Computed values

Formula & Space group & Case & Functional & Remark & Result & experimental value \\
\hline
Cd$_{2}$Ga$_{3}$P$_{3}$Se$_{2}$ & No. 36 & - & r2SCAN+rVV10 & - & density 4.95 g/cm³; energy above competing phases 34 meV/atom; cohesive energy 3.34 eV/atom & - \\
lithium scandate & No. 141 & hydrogen interstitial (H$_{i}$), at the chemical potential limit most favorable to the defect & r2SCAN with HSE06 band edges & - & formation energy with Fermi level in mid gap 1.18 eV & - \\
RbMgAs & No. 129 & - & PBEsol & doubtful & mean electronic relative permittivity 7.112; long-wavelength refractive index (mean over directions) 2.667 & - \\
AgGaSnTe$_{4}$ & No. 82 & - & r2SCAN+rVV10 and r2SCAN & - & mean longitudinal polar phonon 18 meV & - \\
CdZn$_{3}$O$_{4}$ & No. 156 & - & r2SCANh & - & calculated least direct gap 1.41 eV; density 6.07 g/cm³; energy above competing phases 57 meV/atom & CdZn3O4 (alloy, P63mc): band gap 2.46 eV (film, near-band-edge luminescence) \\
pentavanadium trisilicide & No. 193 & arsenic-for-silicon substitution (As$_{Si}$), substituted fraction x = 1/12 & PBEsol+DMFT & - & largest lasting moment of a d shell in the paramagnet 0.520 μB; largest instantaneous moment of a d shell 1.973 μB & - \\
stannous sulfate & No. 62 & - & r2SCAN+rVV10 & - & hole self-trapping energy 0.78 eV; depth of the self-trapped hole's level 2.50 eV & - \\
YZr$_{2}$Pt$_{9}$ & No. 123 & - & r2SCAN & - & states at the Fermi level 0.29 per eV per atom & - \\
In$_{3}$GaTe$_{2}$S$_{2}$ & No. 6 & - & r2SCAN+D3(BJ) & - & mean distance from Ga to its 4 nearest neighbours 2.484 Å; mean distance from In to its 4 nearest neighbours 2.721 Å & - \\
VNi2Ir2 & C2/m & - & r2SCAN & - & sizes of spin moments (with spin-orbit coupling, Ni) 0.19 μB; net spin moment (with spin-orbit coupling) 0.43 μB per formula unit & - \\
SrInIO$_{6}$ & No. 163 & - & r2SCAN & - & field gradient Vzz (Sr) -2.71 ×10²¹ V/m²; field gradient's asymmetry (Sr) 0.00; quadrupole coupling size (Sr) 20.0 MHz; highest NQR line (Sr) 3.33 MHz; field gradient Vzz (In) 7.92 ×10²¹ V/m²; field gradient's asymmetry (In) 0.00 & - \\
AgS$_{2}$IO$_{8}$ & No. 12 & - & r2SCAN+rVV10 & - & electron effective mass 1.00 m_e & - \\
Pd$_{8}$AgAs$_{2}$ & No. 8 & - & r2SCAN & - & electrons per atom (filled shells, As 4p) 3.3; band centre from the Fermi level (filled shells, As 4p) -5.00 eV & - \\
MgCrF$_{4}$ & No. 15 & T = 300 K & r2SCAN+U & - & lattice thermal conductivity 4.4 W/(m K); isotopically pure lattice thermal conductivity 4.4 W/(m K); lattice thermal conductivity in 100 nm grains 3.5 W/(m K); lattice thermal diffusivity 1.5 mm²/s; isochoric heat capacity 2.90 MJ/(m³ K); heat capacity weighted anharmonic linewidth percent of frequency 2.5 & - \\
NiCd & P4/mmm & - & r2SCAN & - & bulk modulus 131 GPa & - \\
wurtzite GaN & P63mc & Ru on Ga's site, in the growth that favours it most & r2SCAN with HSE06 band edges & further charges may be stable & formation energy with Fermi level at valence band top (charge +3) 1.92 eV; formation energy with Fermi level at valence band top (charge +2) 2.05 eV; formation energy with Fermi level at valence band top (charge +1) 2.75 eV; formation energy with Fermi level at valence band top (charge 0) 5.09 eV; formation energy with Fermi level at valence band top (charge -1) 8.74 eV & - \\